Calculations on WSi₂(110) (molybdenum disilicide type) covered by Pb(001) with r2SCAN+rVV10 yield a W_sep of 1.49 J/m², a metal–substrate work of adhesion W_a (not exceeding 2σ_metal) of 0.93 J/m², a Young–Dupré contact angle of 0 ° and a separation between the metal and substrate slabs of 2.55 Å. With PBEsol, we obtain for kesterite Cu2ZnSnSe4 (space group I-4) (at 4.5 GPa) a wavenumber of the lowest-lying optical phonon at the Brillouin zone centre (negative if imaginary) of 48.90 cm-1, a Tr(κ_L)/3 at 300 K of 6.443 W/m-K, a lattice thermal conductivity perpendicular to the c axis at 300 K of 6.400 W/m-K, a lattice thermal conductivity parallel to c (300 K) of 6.530 W/m-K and an isotropic average of the lattice thermal conductivity tensor at 300 K in the absence of isotopic disorder of 6.564 W/m-K. When Cu2ZnSnSe4 (I-4) is measured, the thermal conductivity is 3.75 W/(m K) (at slightly above 300 K, on a pressed powder). When Cu2ZnSnSe4 (I-4) at ambient pressure is measured, the thermal conductivity is 3.3 W/(m K) (300 K) and the thermal conductivity is 3.2 W/(m K). With r2SCAN, we obtain for Ni1 Pd1 Zn4 (space group C2/m) a L* (CIELAB colour) of 80, an a* of 3, a CIE 1976 b* coordinate of 4 and a C*_ab of 5. Calculations on Pd5Pt2Ag2 (space group P-1) with r2SCAN yield a modulus of rigidity of 54.6 GPa, a Young's modulus of elasticity of 149 GPa, a lateral contraction ratio ν of 0.36, a calculated density of 13.6 g cm⁻³, a bulk modulus of elasticity of 180 GPa and a universal anisotropy index (5G_V/G_R + K_V/K_R − 6) of 1.3. With r2SCAN+SOC, we obtain for Ag1 F3 H2 (space group C2/c) a valence-band spin splitting of 0.00 meV, a VB spin-splitting coefficient α of 0.00 eV Å, an energy separation of the spin-split conduction bands of 0.00 meV and a linear spin-splitting coefficient of the conduction band of 0.00 eV Å. With r2SCAN+rVV10 with HSE06 band edges, we obtain for hexagonal Ti₅Si₃(101̄0) on cubic TiPtSn(110) (remark: this method failed a lab check: a barrier's change between two metals on one substrate) a Φ_Bn of 0.83 eV and a Φ_Bp of 0.37 eV. With r2SCAN+rVV10, we obtain for C₂₀H₃₈N₂O₈ (space group P1̄) an effective mass of electrons at an angle of 26° to the normal of the (100) plane of 5.7 m_e, an electron effective mass along a direction 11° from [011] of 10 m_e and an electron effective mass along a direction 24° from [110] of 14 m_e. Calculations on Al on Zr's site in ZrOS (space group P213) (in the growth that favours it most) with r2SCAN with HSE06 band edges (remark: further charges may be stable) yield a formation energy E_f of the defect with charge +1 for a Fermi level at the top of the valence band of 3.81 eV, a formation energy E_f of the defect with charge 0 for a Fermi level at the top of the valence band of 3.00 eV and a formation energy E_f of the defect with charge -1 for a Fermi level at the top of the valence band of 3.74 eV. Calculations on In2 Mg1 Pd4 Sc1 (space group R3̄m) with r2SCAN yield a C_abs/V of a small sphere in water (400–700 nm) of 24 μm²/μm³ and a C_abs/V of a small sphere in water (700–1350 nm) of 6.5 μm²/μm³. With r2SCAN+U, we obtain for normal spinel MnGa₂O₄ a Λ_50 (r2SCAN+U phonon BTE, 300 K) of 109.6 nm and a 4-phonon to total scattering rate ratio τ_4ph⁻¹/τ_tot⁻¹ for heat-carrying modes (phonon BTE, r2SCAN+U, 300 K) of 3.7 %. With r2SCAN, we obtain for TiC(111) contact to 4H-SiC(0001) with interstitial F at the interface (2D concentration of 0.76×10¹⁴ atoms per cm²) (remark: an idealized interface; this method failed its lab check on Si and Ge) a Δφ_Bn, doped minus clean interface of -0.02 eV. Calculations on LiBaCoF6 (space group P21/c) with r2SCAN+U yield a splitting between the top valence band and the next same-spin band of 0.00 eV. With r2SCAN, we obtain for Sr2Mg2Ga (space group C2/c) a Mg NQCC (absolute value) of 4.74 MHz, a frequency of the uppermost Mg NQR line of 1.33 MHz, a V_zz(Ga) of -2.43 ×10²¹ V/m², an EFG asymmetry parameter η at the Ga site of 0.19, a Ga NQCC (absolute value) of 10.1 MHz and a frequency of the uppermost Ga NQR line of 5.06 MHz. With r2SCAN, we obtain for a (110) slab of Au1 Ca3 Pd2 (about 7 Å thick, with silver in place of the outermost gold) a WF of 3.12 eV. With r2SCAN+SOC, we obtain for p-type transport in Pt4 Sb4 Zr3 (space group I4̄2m) (remark: The undoped crystal's own electrons and holes change the coefficient by 10 μV/K or more up to 10¹⁸ per cm³ at 900 K, and the second set's often at heavier doping and lower temperature too. Those values hang on the gap, and on giving electrons and holes the same relaxation time. HSE06 gives these bands a gap of 1.31 eV) a S (300 K, doping 1e+18 cm⁻³) of 518 μV/K, a S (300 K, doping 1e+19 cm⁻³) of 329 μV/K, a S (300 K, doping 1e+20 cm⁻³) of 178 μV/K and a S (300 K, doping 1e+21 cm⁻³) of 60 μV/K. With r2SCAN, we obtain for Al3 Zn7 (space group C2/m) a density of states at the Fermi level of 0.28 per eV per atom. With r2SCAN with HSE06 band edges, we obtain for N on O's site in Sr2GaNbO6 (space group I4/m) (site 4e at 0 0 0.25) an E(2+/3+) - E_VBM of 0.77 eV, an E_CBM - E(2+/3+) of 4.19 eV, an E(0/2+) - E_VBM of 1.52 eV, an E_CBM - E(0/2+) of 3.43 eV, an acceptor ionization energy (-/0) of 1.61 eV and an E_CBM - E(-/0) of 3.34 eV. With MS2, we obtain for Cd1 Mg1 O2 (space group R3̄m) (under biaxial strain of -1% in the (0001) plane) an average volume per atom of 11.0 Å^3/atom. With revPBE+D3, we obtain for LiAlO2 (space group P41212) a cell parameter a of 5.143 Å and a c-axis lattice parameter of 6.259 Å. When it is measured, a = 5.169, c = 6.268 Å (γ, tetragonal). With HSE06, we obtain for interstitial platinum (Ptᵢ) in O₆₃.₆₄La₁₈.₁₈Si₁₈.₁₈ glass (arithmetic mean over sites) (remark: this method failed its lab check; a learned potential made the glass) an E(2+/3+) - E_VBM of 0.75 eV, an E_CBM - E(2+/3+) of 5.09 eV, an E(+/2+) - E_VBM of 3.06 eV and an E_CBM - E(+/2+) of 2.77 eV. With r2SCAN, we obtain for Al1 Bi1 O6 Rh1 (space group P3̄1c) a formation energy from the elements of -1.54 eV atom⁻¹. With r2SCAN+U, we obtain for CsTl2Cu2F7 (space group I4/mmm) a V_zz(Cu) of 28.5 ×10²¹ V/m², an EFG asymmetry parameter η at the Cu site of 0.00, a Cu NQCC (absolute value) of 152 MHz and a frequency of the uppermost Cu NQR line of 75.8 MHz. Calculations on In5C10F8 (space group P-1) (no spin) with r2SCAN+rVV10 yield a calculated density of 4.41 g cm⁻³, a cohesion energy of 5.53 eV atom⁻¹ and an electronic density of states at the Fermi level N(E_F) of 0.001 per eV per atom. Calculations on the (001) surface plane of Ca2 Mg1 O3 (space group Immm) (film thickness 4.9 Å) with GW (G0W0 from PBEsol) yield a calculated minimum direct band gap of 3.342 eV. Calculations on the sulvanite-type Cu₃TaTe₄(100)/orthorhombic PbZrO₃(001) interface with r2SCAN+rVV10 with HSE06 band edges yield a barrier height for holes going from Cu₃TaTe₄ to PbZrO₃ of 0.851 eV and a barrier height for electrons going from PbZrO₃ to Cu₃TaTe₄ of -1.05 eV. Calculations on cubic GaSb(110) on an α-SrTa₂O₆(001) substrate with r2SCAN+rVV10 yield a W_sep of 0.38 J/m², a closest atomic contact across the interface of 1.95 Å and an interface dipole of 1.19 eV. With r2SCAN+rVV10, we obtain for bilayer Sb2SeS2 (remark: this method failed a lab check: work of separation) a work of separation W_sep of 0.284 J/m². With r2SCAN+rVV10, we obtain for Ba1 Ca3 S4 (space group P4/mmm) an electron band mass of 0.46 m_e. With r2SCAN, we obtain for O5 Pm1 Sc1 Si1 (space group P2₁/c) an average volume per atom of 13.4 Å^3/atom. Calculations on Au1 In2 La1 Pt1 (space group P4/nmm) with r2SCAN yield a formation energy from the elements of -0.80 eV atom⁻¹. Calculations on Au5 Ca4 La1 (space group P4/mmm) with r2SCAN yield an average volume per atom of 24.2 Å^3/atom. With r2SCAN, we obtain for Mg2GeO4 (space group Fd-3m) a specific heat (300 K) of 0.674 kJ/(kg K).